InScB2N4 (#156), 1:1 superlattice | DFT (PBEsol) | computed band gap 1.32 eV
AlBNAs (R3m), +2.4% biaxial strain in the (10-10) plane | DFT (r2SCAN) | energy relative to the unstrained cell 16.17 meV/atom | mean in-plane stress, positive in tension 8.453 GPa
Ra2ZnN2 (I4/mmm) | hybrid DFT (HSE06) | complexity factor of the electrons in HSE06 1.1 | density-of-states mass of the electrons in HSE06 0.33 mₑ | electron mass in HSE06, in the lightest direction 0.20 mₑ | electron mass in HSE06, in the heaviest direction 0.46 mₑ | least vertical distance from the electrons' band to the next, near its edge, in HSE06 0.91 eV | assured complexity factor of the electrons in HSE06 1.0
CuZr (#11) | DFT (r2SCAN) | formation energy -0.13 eV per atom
CaHgSn2O6 (Pmn21), temperature: 300 | DFT (r2SCAN) | share of the heat-carrying phonons' scattering that is by four-phonon collisions at 300 K by the Boltzmann equation in r2SCAN 16 % | free path beyond which half of the heat is carried at 300 K by the Boltzmann equation in r2SCAN 32.0 nm
Tl2CdHfSe4 (C2/c) | r²SCAN+rVV10 | hole mass in the heaviest direction 0.57 mₑ | holes' distance to the next band at their edge 1.04 eV | electrons' least distance to the next band, among the states near their edge 0.33 eV | holes' least distance to the next band, among the states near their edge 0.80 eV | distance from the electrons' edge to the other spin's 0.00 eV | distance from the holes' edge to the other spin's 0.00 eV
Ga2Al2La (#164) | PET-OMat-S (machine-learned potential) (remark: without LO-TO splitting) | highest zone-center phonon frequency 260 cm⁻¹
AlKTe2 (#140) | DD-RSH-CAM with spin-orbit coupling | computed excess of the least direct gap over the band gap by DD-RSH-CAM 0.25 eV
wurtzite gallium antimonide (#186) | HSE06+D3 (remark: without LO-TO splitting) | highest zone-center phonon frequency 238 cm⁻¹ [lab value: GaSb (F-43m): highest zone-centre phonon = 226 cm⁻¹ (by Raman scattering, on a bulk sample)]
LaRhIr2Ga2 (Cmmm) | DFT (r2SCAN) | volume 17.6 Å³ per atom
10^17.8 cm⁻³ Mg-doped GaAs from growth at 850 °C and anion share 1 | r²SCAN | log10 of the holes per cm³ 17.73 | acceptor level 0.0208 eV | log10 of the solubility per cm³ 19.18 | supersaturation -0.525 eV
Al2Se3 (Cc), (010) surface, 6.7 Å film | PBE0@PBE | surface electron affinity 3.11 eV
TaNb2C3 (P-3m1), Sb substituting for Nb, 1 in 8 | DFT (PBEsol) | lattice constant a 3.176 Å | lattice constant c 7.711 Å | mean distance from the doped site to its 6 nearest neighbours 2.261 Å | change in volume per atom 2.112 %
bismuth tantalate (#13) | r²SCAN+rVV10 | volume 13.2 Å³ per atom [lab value: BiTaO4 (Pnna): volume = 13.72 Å³/atom (diffraction)]
zircon-type ZrSiO4 | PBE0 | computed least direct gap 7.56 eV | density 4.66 g/cm³ [lab value: density = 4.669 g/cm³ (zircon, X-ray density)]
Ga2PtNa (#225) | anisotropic Eliashberg theory in PBEsol | superconducting temperature by anisotropic Eliashberg theory 0.6 K